Crystal  Space group  Method  Average linear thermal expansion coefficient at 300 K [ppm/°C]  Grüneisen constant γ at 300 K  Isobaric heat capacity C_p at T = 300 K [J/(mol K)]  Standard entropy at 298.15 K [J/(mol K)]  experimental value
Sc3GaN4  Cm  PBEsol  4.132  0.776  150.00  136.08  -
YCd  Pm-3m, #221  PBEsol  12.00  1.390  51.02  92.06  -
fluorite-type SrCl2  -  PBEsol  22.70  1.802  74.67  113.73  linear thermal expansion coefficient = 20.8 10⁻⁶/K (273 K, constant term of fitted polynomial, slightly extrapolated to 0 °C, X-ray diffraction), heat capacity = 75.6 J/(mol K) (298.15 K, evaluated compilation), standard entropy = 114.9 J/(mol K) (298 K)
In2SbP  P-4m2  PBEsol  5.166  0.619  94.36  154.64  -
SrCd2As2  C2/m  PBEsol  14.52  1.435  123.25  209.80  -
B1 PbTe  -  PBEsol  18.64  2.075  51.10  109.20  linear thermal expansion coefficient = 19.8 10⁻⁶/K (cubic, 300 K), Grüneisen parameter = 2 (approximate value), heat capacity = 50.7 J/(mol K) (NaCl type, 300 K), standard entropy = 110 J/(mol K) (altaite, 298.15 K)
L12 PdCu3  -  PET-OMAD-S (machine-learned potential)  13.92  2.143  97.04  133.48  -
sellaite (MgF2)  -  PBEsol  10.02  0.984  61.26  56.76  linear thermal expansion coefficient = 10.7 10⁻⁶/K (polycrystal, Irtran 1), Grüneisen parameter = 1.22, heat capacity = 61.54 J/(mol K) (298.15 K), standard entropy = 57.26 J/(mol K) (298 K)